Formula	Symmetry	Case	Functional	Remark	Result	expt.
rhombohedral HgGa4Sb4Se	R3m, #160	-	r2SCAN+rVV10	-	average Bader volume of Hg 28.9 Å3; average Bader volume of Ga 20.2 Å3; average Bader volume of Sb 36.1 Å3; average Bader volume of Se 31.0 Å3	-
beta-Ga2O3	C2/m, #12	fluorine-vacancy pair (F(O)–V(Ga))	HSE06 hybrid DFT	the host may rearrange around v_Ga(-2); v_Ga can rearrange into a lower defect	association energy for F(O)^{+1} + V(Ga)^{-2} ⇌ (F(O)-V(Ga))^{-1} (positive = bound) 2.07 eV	-
orthorhombic Ba3PdAu	Amm2, #38	-	r2SCAN meta-GGA	-	interband part of Im ε(ω) at a photon energy of 0.5 eV 52; interband part of Im ε(ω) at a photon energy of 0.75 eV 29; interband part of Im ε(ω) at a photon energy of 1 eV 23; interband part of Im ε(ω) at a photon energy of 1.25 eV 18; interband part of Im ε(ω) at a photon energy of 1.5 eV 13; interband part of Im ε(ω) at a photon energy of 2 eV 8.5	-
tetragonal SrRuIrGa2	I-4m2, #119	-	HSE06 hybrid DFT	-	formation energy -0.4 eV atom⁻¹	-
PbCl2-type ThS2	Pnma, #62	-	HSEsol	-	atomic volume 22 Å³ per atom	volume = 22.25 Å³/atom (diffraction)
orthorhombic V3Cu	Cmmm, #65	-	r2SCAN meta-GGA	-	electron–phonon coupling constant λ 0.63; relative contribution of the three lowest phonon branches to λ 35 %; superconducting transition temperature 4.3 K; anisotropic Tc 4.7 K; McMillan superconducting critical temperature 4.7 K; superconducting transition temperature from the Allen–Dynes formula 4.8 K	-
tetragonal NbWO4	I4_1md, #109	-	r2SCAN meta-GGA	-	atomic volume 11 Å³ per atom	-
monoclinic CuCdGaS3	Cm, #8	magnesium substituting for copper	r2SCAN with HSE06 band edges	-	(+1/0) defect level above the top of the valence band 1.39 eV; (+1/0) defect level below the bottom of the conduction band 0.02 eV	-